Within r2SCAN, Bi2Ge2InPt7 (I4/mmm, No. 139) is found to have a volume of 20.0 Å³ per atom. Within r2SCAN, AgGaSr (P6_3/mmc, No. 194) is found to have a volume of 25.9 Å³ per atom. B2CaO4 (I422, No. 97) was studied in r2SCAN, where its volume equals 12.2 Å³ per atom. Measurements on B2CaO4 (Pccn) find a volume of 10.35 Å³/atom (diffraction). ordered Sn0.25Si0.75 (R-3m, No. 166) ((0001)-plane biaxial strain: +1.5%) was studied in CHGNet 0.3.0 (machine-learned potential), where its volume equals 24.2 Å³ per atom. SSe3Te2Zr3 (P3m1, No. 156) ((0001)-plane biaxial strain: +1.2%) was studied in r2SCAN+D3(BJ), where its volume equals 27.2 Å³ per atom. Within PET-MAD-S 1.6+D3(BJ) (machine-learned potential), AuC4Cs2Cu (P4/mmm, No. 123) is found to have a volume of 28.6 Å³ per atom. MoSi2-type AlAu2 (I4/mmm, No. 139) was studied in mBEEF, where its volume equals 15.9 Å³ per atom. Within PBEsol, ordered Ta1.25Nb0.75Pt (I4mm, No. 107) is found to have a volume of 16.8 Å³ per atom.